Simulation summary

Crystal & Space group & Case & experimental value & Method & Remark & Electron effective mass [m0] \\
\hline
AlGa2P2As & I-4m2 & - & - & PBE+D3(BJ) & doubtful & 0.16 \\
w-BN & - & - & - & RPBE+D3 & - & 0.58 \\
AlBN2 & P3m1 & - & - & GGA-PBEsol & - & 0.49 \\
Sc4GaAl3N8 & Pm & +2% [100] uniaxial strain & - & mBJ & doubtful & 0.42 \\
zinc blende ZnS & - & +3% [001] uniaxial strain & unstrained ZnS (cubic, F-43m): electron mass = 0.34 m_e & TASK & - & 0.24 \\
YThS4Br & Pmm2 & - & - & r²SCAN & - & 0.72 \\
NaNCO & R3m & +2% biaxial strain in the (0001) plane & - & r²SCAN & - & 0.64 \\
defect chalcopyrite CdGa2S4 & I-4 & - & electron mass = 0.19 m_e (single crystal, in the basal plane, 10 K, analysis of measured exciton spectra) & SCAN & - & 0.23 \\
ZnTe & F-43m & -1.5% biaxial strain in the (110) plane, other dimensions held & unstrained ZnTe (F-43m): electron mass = 0.13 m_e & PBEsol+D3(BJ) & - & 0.10 \\
ScInN2 & P3m1 & 3/3 superlattice & - & GGA-PBE & - & 0.19 \\
ZnTeO4 & P2/c & - & - & GGA-PBEsol & - & 0.22 \\
zinc blende SiGe & F-43m & (001) plane strained biaxially by -1% & - & GGA-PBE & - & 0.27 \\
otavite (CdCO3) & R-3c & - & - & GGA-PBEsol & - & 0.58 \\
Ba2CdAs2 & Cmc21 & - & - & r²SCAN+rVV10 & - & 0.19 \\
PbMoO4 & I41/amd & - & - & r²SCAN & - & 1.02 \\
rhombohedral BaTiO3 & - & +3% [0001] uniaxial strain & unstrained BaTiO3 (phase not stated): electron mass = 10 m_e (smallest effective mass, slightly oxygen-deficient) & r²SCAN & - & 1.20 \\
ZrSi5C6 & P3m1 & - & - & SCAN & - & 0.34 \\
27R-SiC & R3m & ε_biax = +3% in the (0001) plane, all other strains zero & unstrained SiC (alpha, wurtzite, P63mc): electron mass = 0.6 m_e (300 K) & GFN1-xTB (tight binding) & - & 0.61 \\
O3-NaCoO2 & R-3m & ε_biax = +1% in the (0001) plane, all other strains zero & - & GGA-PBEsol & - & 1.13 \\
GaGeSe & P63mc & - & - & r²SCAN+rVV10 & - & 0.12 \\
CsYZnTe3 & Cmcm & - & - & r²SCAN & - & 0.55 \\
MgO & Fm-3m & +0.8% uniaxial strain along [001] & - & LAK & - & 0.37 \\
zinc-blende AlAs & F-43m & +1% uniaxial strain along [001], other dimensions held & unstrained AlAs (F-43m): electron mass = 0.71 m_e (low temperature) & DFT-LDA & doubtful & 0.32 \\
B3 BeTe & - & +2% [111] uniaxial strain & - & PW91 & - & 0.38 \\
B3 TiC & - & - & - & r²SCAN & - & 0.58 \\
ScGaN2 & R-3m & under an applied pressure of 8 GPa & - & DFT-LDA & - & 0.48 \\
LiNbCl6 & R-3 & -0.8% [0001] uniaxial strain & - & vdW-DF & - & 1.84 \\
CaCN2 & R-3m & fixed CdCN2 cell & - & DFT-LDA & - & 0.58 \\
FeOsP8 & C2 & - & - & r²SCAN & - & 0.44 \\
K2FeGaTe4 & I-42m & - & - & r²SCAN+rVV10 & - & 2.54 \\
PbZnS2 & P-4m2 & - & - & GLLB-SC & - & 0.37 \\
InI & Cmcm & - & - & r²SCAN, without spin-orbit coupling & - & 0.26 \\